Calculated properties

Compound; Symmetry; System; Functional; Remark; Result; experimental value
CrTi₄S₈; C2/m; -; DFT (r2SCAN); -; "maximum local moment m_max 2.92 μB; saturation magnetization 0.00 T; abs((N_↑ − N_↓)/(N_↑ + N_↓)) at EF 0.00 %; energy of the lowest non-ferromagnetic order relative to the ferromagnetic state -58 meV per magnetic atom"; -
monoclinic silicon diphosphate; P2₁/c; n-type carriers; HSE06 + spin-orbit coupling; -; "absolute Seebeck coefficient S(T = 600 K) at doping level N = 1e+18 cm⁻³ -503 uV/K; absolute Seebeck coefficient S(T = 600 K) at doping level N = 1e+19 cm⁻³ -307 uV/K; absolute Seebeck coefficient S(T = 600 K) at doping level N = 1e+20 cm⁻³ -132 uV/K"; -
Li2PoBr6; P-31m; -; r2SCAN+rVV10; -; "EFG Vzz (Li) -0.006 ×10²¹ V/m²; asymmetry parameter η of the Li EFG tensor 0.00; magnitude of the Li quadrupole coupling constant 0.0054 MHz; highest zero-field quadrupole resonance frequency of the Li nuclei 0.0027 MHz; EFG Vzz (Po) -1.29 ×10²¹ V/m²; asymmetry parameter η of the Po EFG tensor 0.00"; -
HfPd₆Zn; P4/mmm; -; DFT (r2SCAN); -; "dNN(Pd–Zn) 2.75 Å; distance between nearest palladium atoms 2.77 Å; dNN(Hf–Pd) 2.78 Å"; -
chalcopyrite magnesium silicon arsenide; I4̄2d; -; hybrid DFT (HSE06); -; calculated Eg^dir 1.81 eV; band gap 1.83 eV
In₂Al₆AsPSb₆; Cm; -1.5% equibiaxial strain in (001); DFT-PBEsol; doubtful: the gap is so narrow that the bands may be crossed or inverted; calculated band gap 0.1 eV; -
BiRhS; P2₁3; holes; HSE06 + spin-orbit coupling; -; "maximum power factor per unit relaxation time (PF/τ) at 300 K 15 ×10¹⁰ W/(m K² s); maximum power factor per unit relaxation time (PF/τ) at 600 K 40 ×10¹⁰ W/(m K² s); maximum power factor per unit relaxation time (PF/τ) at 900 K 59 ×10¹⁰ W/(m K² s)"; -
Sc₂Se₃ (scandium sesquiselenide); Immm; -; DFT-PBEsol; -; energy difference ΔE with respect to the R3̄ phase 5.30 meV/atom; -
Rb6HCl5; C2/m; -; r2SCAN+rVV10; -; CBM effective mass 1.00 mₑ; -
Zn2SeS; R3m; -; optB88-vdW; -; calculated band gap 0.0 eV; -
Hg₂SiF₆; P1̄; -; DFT (r2SCAN); -; r2SCAN gap without SOC 3.36 eV; -
Bi₂In₄S₉(100) on a sodium lutetium sulfide (101̄4) substrate; -; -; r2SCAN+rVV10; -; "work of separation per unit area 0.42 J/m²; minimum interfacial distance 2.62 Å; interfacial dipole 0.66 eV"; -